Computed values

r2SCAN predicts that δ′-Ti2N (space group I41/amd) (-1% (100) biaxial strain) (remark: without LO-TO splitting) has a highest zone-center phonon of 648 cm-1. r2SCAN+rVV10 predicts that BiS2 (space group C2/m) (at a temperature of 300 K) has a frequency below which heat is carried in 100 nm grains (50%) of 39 cm-1 and a frequency below which heat is carried in 100 nm grains (90%) of 176 cm-1. r2SCAN with HSE06 band edges gives Cd-site Li in CdSO4·H2O (space group P21/c) (at the chemical potential limit most favorable to the defect) (remark: further charges may be stable) a formation energy with Fermi level at valence band top (charge 0) of 1.16 eV and a formation energy with Fermi level at valence band top (charge -1) of 2.91 eV. HSE06 gives ScZrSe2 (space group Imm2) a sizes of the largest moments within atomic spheres (Zr) of 0.17 μB and a sizes of the largest moments within atomic spheres (Sc) of 0.15 μB. r2SCAN gives Ti2Ga3 (space group P4/m) a highest mode slope of 3.9 cm-1/GPa, a highest mode Gruneisen parameter of 1.62, a least Gruneisen parameter of modes from 50 cm-1 of 1.2 and a bulk modulus of 119 GPa. r2SCAN+rVV10 predicts that K2Ag2ThS4 (space group C2/m) has a volume of 24.7 Å³/atom. r2SCAN and r2SCAN+rVV10 gives PbO (space group Pmn21) a refractive indices for light polarised (along a) of 2.674, a refractive indices for light polarised (along b) of 2.437 and a refractive indices for light polarised (along c) of 2.607. When PbO (P4/nmm) is measured, the refractive index is 2.535 (at 671 nm, along c). When PbO (tetragonal (litharge)) is measured, the refractive index is 2.665 (single crystal, at 670.8 nm, in the basal plane, 298 K). r2SCAN+rVV10 gives C10H2F4 (space group P21/c) a gap slope with pressure of -51.7 meV/GPa, a computed gap slope with log volume of 0.64 eV, a computed least direct gap slope with log volume of 0.78 eV and a hydrostatic bulk modulus of 12.3 GPa. r2SCAN predicts that D03 NdMg3 (remark: metallic, and in good metals electrons carry most of the heat) has an electronic thermal conductivity by Wiedemann Franz at 300 K of 38 W/(m K), a bulk over shear modulus of 1.35, a longitudinal sound speed of 4.77 km/s, a transverse sound speed of 2.91 km/s, a mean sound speed of 3.21 km/s, a Debye temperature of 326 K and a minimum lattice thermal conductivity of 0.68 W/(m K). r2SCAN predicts that stannite Cu2CdSnS4 (space group I-42m) (at a temperature of 300 K) has a cubic forces at classical thermal displacements percent of harmonic of 22, a four phonon percent of heat carrying phonons scattering of 24 and a tunnelling percent of conductivity of 2. r2SCAN+rVV10 predicts that LaCuOTe (space group P4/nmm) has a formation energy of -2.11 eV/atom. r2SCAN shifted to the HSE06 gap predicts that K4TlF5 (space group I4/m) has a refractive index at long wavelengths of 1.55, an electronic permittivity of 2.41, a refractive index at 589 nm of 1.57, a birefringence at long wavelengths of 0.014, a birefringence at 589 nm of 0.018 and a Abbe number of 37. PBEsol gives Mn2As (space group P4/nmm) a resistivity at 300 K (a) of 130 μΩ cm and a resistivity at 300 K (c) of 420 μΩ cm. r2SCAN predicts that TaRh8 (space group I4/mmm) has a colour CIELAB (L*) of 85, a colour CIELAB (a*) of 4, a colour CIELAB (b*) of 1 and a colour CIELAB (C*) of 5. r2SCAN predicts that CsInW2O8 (space group P-3m1) ((10-10) biaxial strain, ε∥ = -3%, ε⊥ = 0) has a lowest optical phonon at the zone centre (negative if imaginary) of -78.10 cm⁻¹, a mean electronic relative permittivity of 2.799 and a long-wavelength refractive index (mean over directions) of 1.673. r2SCAN predicts that Ti2Co4Ga3 (space group P-3m1) has a site moments (Ti) of -0.12 μB. r2SCAN gives La8Co3Pt (space group P1) a volume of 28.5 Å³/atom. r2SCAN predicts that CoNi15Al4 (space group P4/mmm) has a density of 7.98 g/cm³. r2SCAN predicts that AuGaS2 (space group Cc) has an electron Frohlich coupling of 0.501, an electron polaron binding of 17 meV, an electron polaron mass of 0.43 m_e, a hole Frohlich coupling of 0.588, a hole polaron binding of 19 meV and a hole polaron mass of 0.50 m_e. r2SCAN gives a (111)-oriented Heusler Co2NbSn surface (half a layer of Sn termination above Co) a tensile surface stress averaged over directions of 3.1 N/m. PBEsol gives orthorhombic NiSi (space group Pnma) (uniaxial strain ∥ [100]: +1%) a volume of 11.8 Å³/atom. In the lab, unstrained NiSi (Pnma) shows a volume of 12.09 Å³/atom (diffraction). r2SCAN+rVV10 gives Ca2GaSbP (space group P21/m) a volume of 26.6 Å³/atom. LDA gives Sc2O3 (space group R3m) (remark: doubtful: it includes the strain energy of another functional's geometry) an energy relative to the C2/m structure of 66.52 meV/atom. r2SCAN gives a (100)-oriented Fe3Pt2Ni surface (space group C2/m) (d_slab = 6.4 Å) a surface energy of 1.52 J/m2. r2SCAN with HSE06 band edges gives a native O interstitial in AgZnPO4 (space group P21/c) a unpaired electrons (charge +1) of 1, a unpaired electrons (charge -1) of 1 and a unpaired electrons (charge -2) of 0.00. r2SCAN+rVV10 predicts that RbLiPaBr6 (space group P-31c) has a quadrupole coupling size (Li) of 0.0085 MHz, a highest NQR line (Li) of 0.0042 MHz, a field gradient Vzz (Br) of 6.69 ×10²¹ V/m², a field gradient's asymmetry (Br) of 0.76, a quadrupole coupling size (Br) of 50.0 MHz and a highest NQR line (Br) of 27.3 MHz. r2SCAN with HSE06 band edges gives a Ba-site vacancy in BaMgO2 (space group Cmcm) (remark: further charges may be stable) a zero phonon line (electron capture at charge -1) of 3.47 eV, a relaxation energy (electron capture at charge -1) of 0.89 eV, a mean phonon energy (electron capture at charge -1) of 48 meV, a lower bound on the Huang Rhys factor (electron capture at charge -1) of 18.4, a classical barrier to nonradiative capture (electron capture at charge -1) of 1.88 eV and an emission peak if radiative (electron capture at charge -1) of 2.58 eV. r2SCAN gives a (11-20)-oriented Y2(CN2)3 surface (space group R-3c) (CN2 (out of CN4) termination above 2 N (out of CN4) and 2 C) an outer atoms move out from slab middle (N) of -0.09 Å and an outer atoms move out from slab middle (C) of -0.09 Å. r2SCAN gives TaVMoFe (space group F-43m) a Curie temperature of 752 K, a mean field temperature of 919 K, a Curie Weiss temperature of -697 K and a magnon bandwidth of 827 meV. r2SCAN gives Ba2MgTeO6 (space group Fm-3m) (at a temperature of 300 K) a median free path (heat carriers) of 53 nm, a median speed (heat carriers) of 3.2 km/s and a median lifetime (heat carriers) of 15 ps. r2SCAN gives CaGa2SiN4 (space group I-42m) a hole mass (in the ab plane) of 1.1 m_e and a hole mass (along c) of 1.1 m_e. r2SCAN+D3(BJ) gives TiMoS3Se (space group P3m1) (+0.75% uniaxial strain along [11-20]) a lowest optical phonon at the zone centre (negative if imaginary) of 29.47 cm⁻¹.